Simulation summary

compound & symmetry & case & observed & theory & remark & result \\
\hline
Na4Ce3InS8 & R-3m & - & - & r²SCAN & - & magnetisation 0.029 T; spin polarisation at Fermi level 23 % \\
orthorhombic Rb$_{2}$SeO$_{4}$ & Pnma & - & - & r²SCAN & - & distance to the next valence band 0.00 eV \\
orthorhombic Zr$_{6}$Fe$_{2}$Cu & Immm & - & - & r²SCAN & - & states at the Fermi level 0.78 per eV per atom \\
triclinic RbCoAsF$_{6}$ & P1 & - & - & r2SCAN+U & - & energy above hull 114 meV/atom; density 3.47 g/cm³ \\
monoclinic Na$_{2}$Tm$_{2}$B$_{2}$TeO$_{10}$ & P2$_{1}$/c & for T = 600 K & - & r²SCAN & - & frequency below which heat is carried (50%) 61 cm-1; frequency below which heat is carried (90%) 275 cm-1 \\
tetragonal LaYIr$_{2}$B$_{2}$N$_{2}$ & P4mm & - & - & r²SCAN & - & absorption of a small sphere in water (400 to 700 nm) 14 μm²/μm³; absorption of a small sphere in water (700 to 1350 nm) 8.5 μm²/μm³ \\
monoclinic GaAl$_{2}$Sb$_{3}$ & Cc & Ga vacancy defect & - & r2SCAN+rVV10 with HSE06 band edges & further charges may be stable & transition level above valence band (+1/-1) 0.29 eV; transition level below conduction band (+1/-1) 1.30 eV; transition level above valence band (-1/-2) 0.52 eV; transition level below conduction band (-1/-2) 1.07 eV; transition level above valence band (-2/-3) 0.78 eV; transition level below conduction band (-2/-3) 0.81 eV \\
trigonal MgO & P3m1 & [1-100]–[11-20] shear strain: +3.6% & unstrained MgO (Fm-3m): refractive index = 1.736 (visible spectrum); unstrained MgO (rocksalt, Fm-3m): electronic permittivity = 2.95 (single crystal, 295 K, infrared reflectance) & HLE16 & - & mean electronic relative permittivity 2.461; long-wavelength refractive index (mean over directions) 1.569 \\